First-principles data

* Fe7AlB6 [P-1]: r²SCAN net spin moment 1.04 Bohr magnetons per atom
* Sr₂CaAlN₃ [P4/mmm, tetragonal]: HSE DOS within ~0.2 eV of E_F 0.076 states/eV per atom
* Zn₅In₂S₈ [I-4m2, tetragonal], In_Zn: r²SCAN, against HSE06's band edges donor level below the CBM 0.08 eV, depth ΔE of the deepest defect level from the closer of E_c and E_v 0.08 eV
* TaNb₂Sn [Ama2, orthorhombic]: r²SCAN unscreened free-electron (Drude) plasma energy 3.43 eV, minimum unscreened plasma energy over polarizations 3.30 eV, energy of the lowest plasmon mode 19.27 eV, α_s (opaque sample) 41 %, visible light transmittance of a 10 nm film 19 %, spectral extent of optical hyperbolicity 0.00 eV
* BaRu₄B₄ [P4₂/n, tetragonal]: r²SCAN electronic density of states at the Fermi level N(E_F) 0.73 per eV per atom
* YCoGe2 [Cmcm]: r²SCAN vibrational Helmholtz free energy at 50 K 31 meV/atom, vibrational Helmholtz free energy at 100 K 27 meV/atom, vibrational Helmholtz free energy at 200 K 9 meV/atom, vibrational Helmholtz free energy at 298 K -21 meV/atom, vibrational Helmholtz free energy at 600 K -154 meV/atom, vibrational Helmholtz free energy at 1000 K -390 meV/atom
* Ti2ZnN [P63/mmc]: r²SCAN+rVV10 DOS within ~0.2 eV of E_F 0.490 states/eV per atom
* PtNi₂ [Cmcm, orthorhombic]: PET-OMat-S (machine-learned potential) cell volume per atom 12.5 Å^3/atom
* ZnTe [P6₃mc, hexagonal], F_Te, site 2b at 1/3 2/3 0.84, in the growth that favours it most: r²SCAN+rVV10 with HSE06 band edges energy of defect formation with the Fermi level at the gap centre 1.96 eV
* Os₂Si₃ [Pbcn, orthorhombic]: OFR2 calculated direct gap E_g^dir 0.83 eV [experimental value: band gap = 2.3 eV (orthorhombic)]
* NaSrCrH₆ [F-43m, cubic]: r²SCAN conduction-band effective mass 1.80 m_e
* MgCN₂ [R-3m, rhombohedral], -1% uniaxial strain along [0001]: DD-r²SCANH calculated VBM–CBM gap 6.67 eV
* SbNbO4 [Cmc21]: r²SCAN+rVV10 cell volume per atom 13.7 Å^3/atom [experimental value: SbNbO4 (Pna21): volume = 13.47 Å³/atom (diffraction)]
* α-GaAsO₄: HSE06 with spin-orbit coupling where it matters, at 300 K density of states effective mass for electrons m_de with the HSE06 hybrid functional 0.43 m_e
* I4/mmm VNi3(101) on Pmn21 Cu2HgSiSe4(110): r²SCAN+rVV10 shortest nearest-neighbour distance across the interface 2.21 angstrom, interface dipole (ID) -0.77 eV
* ZnO₂H₂(001) (P2₁2₁2₁)/AlN(10-10) (P6₃mc) heterojunction: r²SCAN+rVV10 with HSE06 band edges ΔE_v (ZnO₂H₂ relative to AlN) -0.36 eV, ΔE_c (ZnO₂H₂ relative to AlN) -1.08 eV
* CrTi₂NbN₄ [Cm, monoclinic], spins up-up-down: BLYP DOS within ~0.4 eV of E_F 0.476 states/eV per atom, spin polarisation in the vicinity of the Fermi level 3.20 %, maximum site-projected spin moment 2.157 Bohr magnetons
* KNa₄Cu₃F₁₂ [Im-3, cubic]: r²SCAN cell volume per atom 12.9 Å^3/atom
* La₂Be₂O₅ [C2/c, monoclinic]: r²SCAN distance to the convex hull 10 meV/atom, cohesive energy E_c 6.66 eV per atom, D_calc 6.07 g cm⁻³ [experimental value: density = 6.061 g/cm³ (monoclinic, single crystal, X-ray density, X-ray diffraction)]
* Co2CuIn2 [I4/mmm]: vdW-DF-cx+SOC net spin moment 0.59 Bohr magnetons per atom
* ordered Mg₀.₅Zn₀.₂₅Cd₀.₂₅Se [I-4, tetragonal]: GGA-PBEsol B_0 52 GPa
* InAlIrO6 [P-31c]: r²SCAN B/G ratio 2.12, longitudinal acoustic velocity 6.40 km/s, speed of sound (transverse waves) 3.44 km/s, average acoustic velocity 3.84 km/s, Debye characteristic temperature 516 K, κ_ph,min 1.5 W m-1 K-1
* AgAu₃Al₂ [C2/m, monoclinic]: r²SCAN intraband plasma frequency 5.49 eV, r.m.s. Fermi speed 8.44 ×10⁵ m/s, figure of merit ρ_0λ 14.6 ×10⁻¹⁶ Ω m², min. plasma freq. 5.21 eV, maximum Drude plasma frequency 5.74 eV, ρλ along the most favorable axis 13.5 ×10⁻¹⁶ Ω m²
* Cs₂TlBiCl₆ [P2₁/c, monoclinic]: r²SCAN+rVV10 calculated VBM–CBM gap 2.73 eV
* YScAsTe [Cm, monoclinic]: r²SCAN D_calc 5.579 g cm⁻³, ⟨d_NN⟩ 2.819 angstrom, lattice parameter a 7.089 angstrom, unit-cell parameter b 12.30 angstrom, unit-cell edge length c 7.274 angstrom, angle between the a and c axes of the conventional cell 108.7 deg
* Hf₃N₄ [C2/m, monoclinic], Va_Hf, site 2a at 0 0 0, in the growth that favours it most: r²SCAN with HSE06 band edges formation energy (charge +2, Fermi level at VBM) 6.22 eV, formation energy (charge +1, Fermi level at VBM) 6.39 eV, formation energy (charge -4, Fermi level at VBM) 11.18 eV
* Ni₃Ag₂Ga [Cmmm, orthorhombic]: DFT-LDA DOS within ~0.2 eV of E_F 0.497 states/eV per atom
* Be2Cd2ZnHgS6 [Cm], +2.25% shear strain between [100] and [010]: r²SCAN minimum optical phonon frequency ω_min at the Γ point (imaginary modes negative) 25.04 1/cm, mean electronic dielectric constant ε_∞ 5.788, mean long-wavelength refractive index 2.406
* MnCrTiO₆ [P4₂nm, tetragonal]: r²SCAN+U 3d orbital population per Mn atom (occupied states) 4.7, barycentre of the filled part of the Mn 3d band referenced to the valence band edge E_v -4.63 eV, 3d orbital population per Cr atom (occupied states) 3.9, barycentre of the filled part of the Cr 3d band referenced to the valence band edge E_v -3.37 eV, 3d orbital population per Ti atom (occupied states) 1.8, barycentre of the filled part of the Ti 3d band referenced to the valence band edge E_v -4.03 eV
* C₁₈H₁₄Cl₂N₂Pd [C2/c, monoclinic]: r²SCAN+rVV10 distance to the convex hull 204 meV/atom, cohesive energy E_c 5.16 eV per atom, D_calc 1.88 g cm⁻³
* Tb2Fe12P7 [Pm]: r²SCAN B_0 124 GPa
* ordered Cd₀.₁₂₅Zn₀.₈₇₅Se [F-43m, cubic], small electron polaron: r²SCAN (remark: no self-trapped carrier was found) polaron binding energy 0.00 eV